| formula | symmetry | case | experiment | functional | remark | result |
|---|---|---|---|---|---|---|
| BiSbTe3 | P2/m | Zr-on-Bi substitution | - | r2SCAN+rVV10 with HSE06 band edges | further charges may be stable | charge-state transition level (+/0) referenced to the VBM 0.63 eV; charge-state transition level (+/0) under the CBM 0.00 eV |
| luzonite-type In3GaAs4 | P-43m | interstitial H | - | r2SCAN+rVV10 with HSE06 band edges | - | charge-state transition level (+/0) referenced to the VBM 0.58 eV; charge-state transition level (+/0) under the CBM 0.00 eV |
| BaGa2O(BO3)2 | R32 | - | - | DFT (r2SCAN) | - | powder SHG coefficient 1.38 pm/V; maximum SHG coefficient d for parallel pump and harmonic polarizations 2.00 pm/V; Miller's delta 0.362 pm/V |
| Sr2BiAlS5 | Cmc21 | electrons | - | r2SCAN + spin-orbit coupling | - | peak thermoelectric power factor per relaxation time at 300 K 8.2 ×10¹⁰ W/(m K² s); peak thermoelectric power factor per relaxation time at 600 K 16 ×10¹⁰ W/(m K² s); peak thermoelectric power factor per relaxation time at 900 K 20 ×10¹⁰ W/(m K² s) |
| HfTiFe4 | F-43m | - | - | DFT (r2SCAN) | - | bare Drude plasma energy 4.01 eV; energy of the lowest plasmon mode 9.47 eV; Q_LSP (−ε′/ε″) at 633 nm 0.05; solar absorptance of an opaque sample 40 %; visible light transmission (VLT) through a 10 nm film 15 %; average interband dielectric loss factor ε″ over the 800–2500 nm band 34 |
| RhZn2Ge | P63/mmc | - | - | DFT (r2SCAN) | - | mean Bader effective charge Q_B of Rh -0.93 e; mean Bader effective charge Q_B of Zn 0.37 e; mean Bader effective charge Q_B of Ge 0.18 e |
| Sr2Cu3Ga4Ge | P-4m2 | - | - | DFT (r2SCAN) | - | absorptive part of the interband relative permittivity at 0.5 eV 74; absorptive part of the interband relative permittivity at 0.75 eV 69; absorptive part of the interband relative permittivity at 1 eV 33; absorptive part of the interband relative permittivity at 1.25 eV 19; absorptive part of the interband relative permittivity at 1.5 eV 16; absorptive part of the interband relative permittivity at 2 eV 18 |
| MoOF | P3m1 | - | - | r2SCAN+U+rVV10 | - | O NQCC (absolute value) 3.91 MHz; position of the highest-frequency peak in the oxygen NQR spectrum 1.17 MHz; V_zz at the F nucleus -3.28 ×10²¹ V/m²; (V_xx − V_yy)/V_zz at the F site 0.00 |
| C15 Laves phase BaPd2 | - | valence-band holes | - | HSE06 + spin-orbit coupling | - | Seebeck coefficient (1e+18 cm⁻³ doping, 600 K) -41 μV/K; Seebeck coefficient (1e+19 cm⁻³ doping, 600 K) -40 μV/K; Seebeck coefficient (1e+20 cm⁻³ doping, 600 K) -37 μV/K; Seebeck coefficient (1e+21 cm⁻³ doping, 600 K) 18 μV/K |
| double perovskite Ba2InSbO6 | - | Sn-on-In substitution | - | r2SCAN with HSE06 band edges | Its formation energy is below zero at every Fermi level, so either the crystal takes up this defect in bulk, or a competing phase that would limit it isn't listed | charge-state transition level (+/0) referenced to the VBM 2.61 eV; charge-state transition level (+/0) under the CBM 0.01 eV |
| PdNi4 | C2/m | - | - | SevenNet-l3i5 (machine-learned potential) | - | lowest optical phonon frequency at Γ (imaginary shown as negative) 113.0 cm-1 |
| RbZn4P3 | P4/mmm | (001) facet | - | r2SCAN+rVV10 | - | surface energy per unit area 0.43 J m⁻² |
| C4H12N10O8 | P-1 | - | - | r2SCAN+rVV10 | - | mean Bader effective charge Q_B of C 1.24 e; mean Bader effective charge Q_B of H 0.55 e; mean Bader effective charge Q_B of O -0.72 e; mean Bader effective charge Q_B of N -0.58 e |
| Ru2TiSi | Fm-3m | - | band gap 0.24 eV (polycrystal) | hybrid DFT (HSE06) | - | theoretical minimum direct band gap 1.25 eV; theoretical E_gap with SO coupling 0.70 eV |
| KGaCr2O8 | C2/m | (001) facet, top layer half a plane of K, then O, from the bulk band edges | - | DFT (r2SCAN) | - | surface ionization energy 5.87 eV |
| NaInSnF6 | P312 | -0.5% biaxial strain in the (0001) plane | - | hybrid DFT (HSE06) | without LO-TO splitting | top zone-centre optical mode 557 cm-1 |